With PBEsol, we obtain for ZnHgS2 (space group P-4m2, #115) a mean linear thermal expansion coefficient at 300 K of 5.339 10⁻⁶/K, a mean Grüneisen parameter at 300 K of 0.641, a heat capacity at constant pressure at 300 K of 92.36 J/(mol K) and an entropy at 298.15 K of 145.64 J/(mol K).
With PET-OMAD-S (machine-learned potential), we obtain for HfTaC2 (space group P4/mmm, #123) a mean linear thermal expansion coefficient at 300 K of 5.915 10⁻⁶/K, a mean Grüneisen parameter at 300 K of 1.774, a heat capacity at constant pressure at 300 K of 74.96 J/(mol K) and an entropy at 298.15 K of 81.20 J/(mol K). Experimentally, HfTaC2 (alloy, Fm-3m) has a linear thermal expansion coefficient of 7.41 10⁻⁶/K (95.7% dense, 298 to 2273 K).
Calculations on tetragonal BaWO4 with PET-OMAD-S (machine-learned potential) yield a mean linear thermal expansion coefficient at 300 K of 12.32 10⁻⁶/K, a mean Grüneisen parameter at 300 K of 1.121, a heat capacity at constant pressure at 300 K of 118.74 J/(mol K) and an entropy at 298.15 K of 158.04 J/(mol K). When it is measured, the linear thermal expansion coefficient is 5.1 10⁻⁶/K (single crystal, in the basal plane, 298.15 to 573.15 K), the heat capacity is 133.8 J/(mol K) (298 K) and the standard entropy is 154.1 J/(mol K) (298 K).
With PBEsol, we obtain for hexagonal NbB2 a mean linear thermal expansion coefficient at 300 K of 5.610 10⁻⁶/K, a mean Grüneisen parameter at 300 K of 1.704, a heat capacity at constant pressure at 300 K of 49.44 J/(mol K) and an entropy at 298.15 K of 39.12 J/(mol K). In experiments on it, the linear thermal expansion coefficient is 8 10⁻⁶/K (300 to 1300 K), the heat capacity is 49.41 J/(mol K) (298.16 K, drop calorimetry) and the standard entropy is 39 J/(mol K) (298 K).
With PBEsol, we obtain for ZnCd3Te4 (space group P-43m, #215) a mean linear thermal expansion coefficient at 300 K of 6.022 10⁻⁶/K, a mean Grüneisen parameter at 300 K of 0.637, a heat capacity at constant pressure at 300 K of 194.88 J/(mol K) and an entropy at 298.15 K of 366.88 J/(mol K).
With PBEsol, we obtain for rock-salt NaF (space group Fm-3m) a mean linear thermal expansion coefficient at 300 K of 31.66 10⁻⁶/K, a mean Grüneisen parameter at 300 K of 1.562, a heat capacity at constant pressure at 300 K of 47.18 J/(mol K) and an entropy at 298.15 K of 51.20 J/(mol K). In experiments on NaF (Fm-3m), the linear thermal expansion coefficient is 33.13 10⁻⁶/K (300 K), the Grüneisen parameter is 1.51 (NaCl structure, from thermal data), the heat capacity is 46.85 J/(mol K) (298 K) and the standard entropy is 51.2 J/(mol K) (cubic, 298 K).
With PET-OMAD-S (machine-learned potential), we obtain for rock-salt PbSe (space group Fm-3m) (at 8 GPa) a mean linear thermal expansion coefficient at 300 K of 11.39 10⁻⁶/K, a mean Grüneisen parameter at 300 K of 1.797, a heat capacity at constant pressure at 300 K of 49.64 J/(mol K) and an entropy at 298.15 K of 92.84 J/(mol K). In experiments on PbSe (Fm-3m) at ambient pressure, the linear thermal expansion coefficient is 19.4 10⁻⁶/K (298 K), the Grüneisen parameter is 2 (powder, 298 K, thermodynamic) and the heat capacity is 50.2 J/(mol K). In experiments on PbSe (NaCl type, Fm-3m) at ambient pressure, the standard entropy is 24.5 cal/(mol K) (298 K).
Calculations on body-centered cubic Ta (at 4 GPa) with PBEsol yield a mean linear thermal expansion coefficient at 300 K of 6.252 10⁻⁶/K, a mean Grüneisen parameter at 300 K of 1.747, a heat capacity at constant pressure at 300 K of 25.34 J/(mol K) and an entropy at 298.15 K of 40.36 J/(mol K). Measurements on Ta (bcc, Im-3m) at ambient pressure find a linear thermal expansion coefficient of 6.5 10⁻⁶/K (293 K), a Grüneisen parameter of 1.7, a heat capacity of 25.3 J/(mol K) (298 K) and a standard entropy of 9.9 cal/(mol K).
Calculations on B2 RhIn with LDA yield a mean linear thermal expansion coefficient at 300 K of 10.74 10⁻⁶/K, a mean Grüneisen parameter at 300 K of 2.419, a heat capacity at constant pressure at 300 K of 49.68 J/(mol K) and an entropy at 298.15 K of 73.36 J/(mol K).
Calculations on AgIr3 (space group Pm-3m, #221) with PET-OMAD-S (machine-learned potential) yield a mean linear thermal expansion coefficient at 300 K of 9.421 10⁻⁶/K, a mean Grüneisen parameter at 300 K of 2.822, a heat capacity at constant pressure at 300 K of 98.64 J/(mol K) and an entropy at 298.15 K of 157.64 J/(mol K).
With PBE, we obtain for NaCl-type KBr a mean linear thermal expansion coefficient at 300 K of 43.51 10⁻⁶/K, a mean Grüneisen parameter at 300 K of 1.637, a heat capacity at constant pressure at 300 K of 52.32 J/(mol K) and an entropy at 298.15 K of 99.36 J/(mol K). As measured, it has a linear thermal expansion coefficient of 40.5 10⁻⁶/K, a Grüneisen parameter of 1.49 (283 K), a heat capacity of 52.3 J/(mol K) (300 K) and a standard entropy of 95.9 J/(mol K) (cubic, 298 K).
Calculations on BeTe (space group F-43m, #216) (at 2 GPa) with PBEsol yield a mean linear thermal expansion coefficient at 300 K of 6.143 10⁻⁶/K, a mean Grüneisen parameter at 300 K of 0.802, a heat capacity at constant pressure at 300 K of 40.62 J/(mol K) and an entropy at 298.15 K of 51.80 J/(mol K). Experimentally, BeTe (F-43m) at ambient pressure has a linear thermal expansion coefficient of 7.66 10⁻⁶/K (300 K, handbook value).
With PET-OMAD-S (machine-learned potential), we obtain for Si7Ge (space group P-43m, #215) a mean linear thermal expansion coefficient at 300 K of 2.473 10⁻⁶/K, a mean Grüneisen parameter at 300 K of 0.378, a heat capacity at constant pressure at 300 K of 163.92 J/(mol K) and an entropy at 298.15 K of 172.64 J/(mol K).
Calculations on CsCl-type SiRu (space group Pm-3m, #221) with PBEsol yield a mean linear thermal expansion coefficient at 300 K of 8.014 10⁻⁶/K, a mean Grüneisen parameter at 300 K of 2.251, a heat capacity at constant pressure at 300 K of 44.80 J/(mol K) and an entropy at 298.15 K of 47.02 J/(mol K).
With PBEsol, we obtain for Y3Mg2Tl (space group P-3m1, #164) a mean linear thermal expansion coefficient at 300 K of 13.66 10⁻⁶/K, a mean Grüneisen parameter at 300 K of 1.360, a heat capacity at constant pressure at 300 K of 149.82 J/(mol K) and an entropy at 298.15 K of 244.32 J/(mol K).
Calculations on Ti2CN (space group P4/mmm) with PBEsol yield a mean linear thermal expansion coefficient at 300 K of 6.194 10⁻⁶/K, a mean Grüneisen parameter at 300 K of 1.725, a heat capacity at constant pressure at 300 K of 71.36 J/(mol K) and an entropy at 298.15 K of 52.60 J/(mol K). Experimentally, TiC0.5N0.5 (alloy, Fm-3m) has a linear thermal expansion coefficient of 8.8 10⁻⁶/K (298 to 1273 K, high-temperature powder XRD).
Calculations on NaScS2 (space group R-3m, #166) with PBEsol yield a mean linear thermal expansion coefficient at 300 K of 16.59 10⁻⁶/K, a mean Grüneisen parameter at 300 K of 1.428, a heat capacity at constant pressure at 300 K of 93.24 J/(mol K) and an entropy at 298.15 K of 110.36 J/(mol K).
Calculations on 3C-SiC (space group F-43m, #216) (at 4 GPa) with PET-OMAD-S (machine-learned potential) yield a mean linear thermal expansion coefficient at 300 K of 2.115 10⁻⁶/K, a mean Grüneisen parameter at 300 K of 0.659, a heat capacity at constant pressure at 300 K of 26.96 J/(mol K) and an entropy at 298.15 K of 17.092 J/(mol K). When SiC (3C, F-43m) at ambient pressure is measured, the linear thermal expansion coefficient is 4.2 10⁻⁶/K. When SiC (phase not stated) at ambient pressure is measured, the Grüneisen parameter is 0.76 (300 K). When SiC (β (3C), F-43m) at ambient pressure is measured, the heat capacity is 26.8 J/(mol K) (single crystal). When SiC (β, cubic, F-43m) at ambient pressure is measured, the standard entropy is 16.61 J/(mol K) (298 K).
Calculations on Sc3TiN4 (space group Pm-3m, #221) with PBEsol yield a mean linear thermal expansion coefficient at 300 K of 8.079 10⁻⁶/K, a mean Grüneisen parameter at 300 K of 1.944, a heat capacity at constant pressure at 300 K of 151.36 J/(mol K) and an entropy at 298.15 K of 118.16 J/(mol K).
Calculations on YCd (space group Pm-3m) with PBEsol yield a mean linear thermal expansion coefficient at 300 K of 11.96 10⁻⁶/K, a mean Grüneisen parameter at 300 K of 1.389, a heat capacity at constant pressure at 300 K of 51.02 J/(mol K) and an entropy at 298.15 K of 91.98 J/(mol K).
With PBEsol, we obtain for NbAs (space group P-6m2, #187) a mean linear thermal expansion coefficient at 300 K of 6.227 10⁻⁶/K, a mean Grüneisen parameter at 300 K of 1.417, a heat capacity at constant pressure at 300 K of 46.34 J/(mol K) and an entropy at 298.15 K of 54.50 J/(mol K). Measurements on NbAs (Weyl semimetal phase, I41md) find a heat capacity of 46.08 J/(mol K) (single crystal, 300 K, thermal relaxation calorimetry).
Calculations on GaP with PET-OMAD-S (machine-learned potential) yield a mean linear thermal expansion coefficient at 300 K of 4.869 10⁻⁶/K, a mean Grüneisen parameter at 300 K of 0.633, a heat capacity at constant pressure at 300 K of 44.02 J/(mol K) and an entropy at 298.15 K of 54.12 J/(mol K). As measured, it has a linear thermal expansion coefficient of 5.3 10⁻⁶/K (cubic), a Grüneisen parameter of 0.76 (high-temperature value, thermal expansion), a heat capacity of 43.8 J/(mol K) (298 K) and a standard entropy of 52.3 J/(mol K) (cubic, 298 K).
With PET-OMAD-S (machine-learned potential), we obtain for rock-salt RbF (space group Fm-3m) a mean linear thermal expansion coefficient at 300 K of 37.07 10⁻⁶/K, a mean Grüneisen parameter at 300 K of 1.763, a heat capacity at constant pressure at 300 K of 50.92 J/(mol K) and an entropy at 298.15 K of 81.20 J/(mol K). In the lab, it shows a linear thermal expansion coefficient of 27 10⁻⁶/K (rock-salt), a Grüneisen parameter of 1.41 (298.15 K, thermodynamic), a heat capacity of 50.5 J/(mol K) (B1, 298.15 K) and a standard entropy of 75.3 J/(mol K) (rock-salt, 298 K).
Calculations on hexagonal VB2 with PBEsol yield a mean linear thermal expansion coefficient at 300 K of 5.402 10⁻⁶/K, a mean Grüneisen parameter at 300 K of 1.470, a heat capacity at constant pressure at 300 K of 45.63 J/(mol K) and an entropy at 298.15 K of 30.78 J/(mol K). Measurements on it find a linear thermal expansion coefficient of 7.6 10⁻⁶/K, a heat capacity of 46.98 J/(mol K) (298 K) and a standard entropy of 30.12 J/(mol K) (298.15 K).